At the r2SCAN level, SrCr$_{6}$Ge$_{6}$ (space group No. 38) shows a volume of 17 Å³/atom. At the HSE06 level, phenakite-type LiGaGeO$_{4}$ shows a volume of 13 Å³/atom. Experimentally, LiGaGeO4 (R-3) has a volume of 12.41 Å³/atom (diffraction). According to r²SCAN+rVV10, ordered Cs$_{0.5}$Li$_{0.5}$LaSe$_{2}$ (space group No. 63) has a volume of 31 Å³/atom. At the HSE06 level, Fr$_{4}$ZnP$_{2}$ (space group No. 166) shows a volume of 46 Å³/atom. At the r²SCAN+rVV10 level, ordered SrSe$_{0.5}$S$_{0.5}$ (space group No. 129) shows a volume of 29 Å³/atom. At the MACE-MPA-0 (machine-learned potential) level, L12 Fe$_{3}$Ga (space group No. 221) shows a volume of 12 Å³/atom. Experiment gives Fe3Ga (Pm-3m) a volume of 12.45 Å³/atom (diffraction). According to GFN1-xTB (tight binding), SnGe8C (space group R3m) has a volume of 23 Å³/atom. At the r2SCAN level, Er$_{2}$Co$_{3}$Ga$_{9}$ (space group No. 63) shows a volume of 15 Å³/atom. At the r²SCAN+rVV10 level, Cs$_{6}$PtSb$_{2}$ (space group No. 166) shows a volume of 44 Å³/atom. At the r²SCAN+rVV10 level, ordered Ba$_{0.25}$Sr$_{0.5}$Ca$_{0.25}$S (space group No. 10) shows a volume of 28 Å³/atom. According to r2SCAN, Ta8CoSiSb4H2 (space group I422) has a volume of 17 Å³/atom. According to LDA, marcasite ruthenium diphosphide has a volume of 14 Å³/atom. In the lab, it shows a volume of 14.42 Å³/atom (diffraction). At the PBEsol level, CaY$_{3}$Au$_{4}$Li$_{4}$ (space group No. 8) shows a volume of 20 Å³/atom. At the r2SCAN level, La$_{3}$PN$_{5}$ (space group No. 140) shows a volume of 14 Å³/atom. At the PBEsol level, TaV$_{2}$SiC$_{4}$ (space group No. 156) (+2% biaxial strain parallel to (10-10)) shows a volume of 12 Å³/atom. At the SevenNet-0 (machine-learned potential) level, Ba$_{3}$LaO$_{4}$ (space group No. 12) shows a volume of 21 Å³/atom. According to r2SCAN, Mg$_{3}$VRh$_{4}$ (space group No. 123) has a volume of 14 Å³/atom. At the r²SCAN+rVV10 level, C$_{13}$H$_{18}$N$_{2}$O$_{5}$ (space group No. 2) shows a volume of 8 Å³/atom. According to r²SCAN+U, LiMgCrO$_{4}$ (space group No. 63) has a volume of 11 Å³/atom. According to LDA, Cu$_{3}$NbSe$_{3}$Te (space group No. 160) has a volume of 22 Å³/atom. At the LDA level, NiRhAl$_{2}$ (space group No. 225) shows a volume of 12 Å³/atom. According to r2SCAN, FrY$_{2}$CuS$_{4}$ (space group No. 63) has a volume of 25 Å³/atom. According to PET-OMat-S (machine-learned potential), CoTe$_{5}$ (space group No. 10) (remark: doubtful) has a volume of 30 Å³/atom. At the r2SCAN level, Ti$_{6}$C$_{2}$O$_{2}$N (space group No. 12) shows a volume of 11 Å³/atom.